DFT results

Within DFT (r2SCAN), SrCa5Te6 (space group C2/m, No. 12) is found to have a lowest optical phonon frequency at Γ (imaginary shown as negative) of 72.42 cm-1, an average κ_L at 300 K of 6.012 W m-1 K-1 and an average lattice thermal conductivity of the isotopically pure crystal at 300 K of 6.150 W m-1 K-1.
Within hybrid DFT (HSE06), W4MoGe3 (space group I4/mcm, No. 140) is found to have a heat of formation of 0.15 eV/atom.
H at an interstitial site (H_i) in GeAsS (space group Pnna, No. 52) was studied in hybrid DFT (HSE06), where its ε(+1/-1) − E_v equals 1.88 eV and its E_c − ε(+1/-1) equals 0.71 eV.
GdAu3O6 (space group C2/c) was studied in HSE06, on the structure from HSEsol, where its electronic contribution to the relative permittivity at the HSE06 level equals 5.54.
Tin-119 Mössbauer spectra of LaIrSn2 (space group Cmcm, No. 63) was studied in DFT (r2SCAN), where its isomeric shift of Sn referred to CaSnO3 or SnO2 equals 1.86 mm/s, its Sn Mössbauer ΔE_Q equals -1.16 mm/s, its electric field gradient V_zz at Sn equals 13.6 ×10²¹ V/m² and its asymmetry parameter of the electric field gradient at Sn equals 0.42.
CdZn2Se3 (space group Cc, No. 9) was studied in r²SCAN + spin-orbit coupling, where its intrinsic conductivity per unit relaxation time (σ/τ) at T = 900 K equals 0.00069 ×10¹⁸ per Ω m s.
A neutral vacant Mo site (Va_Mo) in Ag2Mo2O7 (space group P-1, No. 2) (under Mo-rich conditions, 2i site with fractional coordinates 0.33, 0.32, 0.75) was studied in DFT (r2SCAN), where its change in total magnetic moment equals 0.0 μ_B.
Within DFT-PBEsol, GaAlB2Sb4 (space group Pmm2) is found to have a lowest optical phonon frequency at Γ (imaginary shown as negative) of 61.15 cm-1.
Experiment gives Mn3B4 (Immm) an ordered moment of 0.44 μB (orthorhombic, for Mn, 4.2 K, Mn II site). Within vdW-DF-cx, Mn3B4 (space group Immm, No. 71) is found to have a m_spin(Mn) of 1.60 μ_B.
BaYb2Mo4O16 (space group C2/c, No. 15) was studied in DFT (r2SCAN), where its m(Yb) equals 0.94 μ_B.
Measurements on Rb2Mn(SO4)F3 (P21/c) find a volume of 16.07 Å³/atom (diffraction). Rb2Mn(SO4)F3 (space group P21/c) was studied in r²SCAN+U, where its average volume per atom equals 16.3 A^3/atom.
LaY2Fe9 (space group R-3m, No. 166) was studied in PBEsol+DMFT, where its largest persistent d-electron local moment in the paramagnet equals 1.583 μ_B, its maximum instantaneous local moment of a d shell equals 2.261 μ_B and its quasiparticle mass enhancement factor m*/m_b equals 2.993.
Ca2B8O15 (space group P-1) was studied in DFT (r2SCAN), where its net magnetization equals 0.04 Bohr magnetons per atom.
CeYS3 (space group Pnma, No. 62) was studied in DFT (r2SCAN), where its convex hull distance ΔE_hull equals 5 meV per atom, its atomization energy per atom equals 5.81 eV/atom and its crystal density equals 4.70 g/cm³.
Within r²SCAN+U, Ca2MnVO7 (space group Cm) is found to have a Mn 3d orbital occupancy per atom of 4.8, a VBM-referenced center of mass of the occupied Mn 3d partial DOS of -4.30 eV, a V 3d orbital occupancy per atom of 2.9, a VBM-referenced center of mass of the occupied V 3d partial DOS of -3.58 eV, an O 2p orbital occupancy per atom of 4.9 and a VBM-referenced center of mass of the occupied O 2p partial DOS of -2.61 eV.
Within DFT (r2SCAN), Zr10MnBi5 (space group I422, No. 97) is found to have a Zr 4d contribution to N(E_F) in states per eV per Zr atom of 0.92, a Mn 3d contribution to N(E_F) in states per eV per Mn atom of 0.63, a Bi 6s contribution to N(E_F) in states per eV per Bi atom of 0.012 and a Bi 6p contribution to N(E_F) in states per eV per Bi atom of 0.11.
Within HISS, PbZn4Te5 (space group Imm2, No. 44) is found to have a calculated band gap of 1.73 eV.
Ca2Pd5Si3 (space group Ibam) was studied in DFT (r2SCAN), where its electric field gradient V_zz at Ca equals 0.63 ×10²¹ V/m², its asymmetry parameter of the electric field gradient at Ca equals 0.63, its Ca quadrupolar coupling magnitude equals 0.618 MHz and its Ca NQR frequency ν_NQR (highest line) equals 0.127 MHz.
ZrF4 (space group Ccce, No. 68) was studied in r²SCAN+rVV10, where its effective mass of electrons in the layer plane equals 2.9 mₑ, its m*_DOS (electrons) equals 7.4 mₑ, its N_C (300 K) equals 5e+20 per cm³, its energy offset of the second conduction band from the first equals 0.43 eV, its hole effective mass equals 7.3 mₑ and its hole eff. mass (in-plane) equals 5.2 mₑ.
TiCo6Al5 (space group Cmmm, No. 65) was studied in DFT (r2SCAN) (remark: metallic, and in good metals electrons carry most of the heat), where its B/G ratio equals 1.45, its longitudinal elastic wave velocity (v_l) equals 7.34 km s⁻¹, its speed of sound (transverse waves) equals 4.40 km s⁻¹, its Debye-averaged speed of sound equals 4.87 km s⁻¹, its Debye temperature (Θ_D) equals 638 K and its minimal lattice thermal conductivity (k_min) equals 1.7 W m-1 K-1.
Within r²SCAN shifted to the HSE06 gap, Li3YPu2S6 (space group C2/m) is found to have a calculated excess of the optical onset over the energy gap of 0.07 eV, an E_onset (direct absorption, α = 10/μm) of 3.18 eV, an absorption coefficient at 589 nm from direct transitions of 0.00 per μm and a limiting efficiency of a 0.5-micrometre-thick solar cell based on the direct absorption spectrum of 11.9 %.
The (10-11) surface of Ge2Te3 (space group P-31m) (ending in Te over Ge) was studied in r²SCAN+rVV10, where its work function Φ equals 4.72 eV.
PdCuZn (space group I4mm) was studied in PET-OMAD-S (machine-learned potential) (remark: without LO-TO splitting), where its maximum zone-center phonon frequency (no LO-TO splitting) equals 208 cm-1.
Within DFT (r2SCAN), SrPdSn2 (space group R-3m, No. 166) is found to have a width of the hyperbolic region of 0.00 eV and a ⟨ε_2^inter⟩ (800–2500 nm) of 12.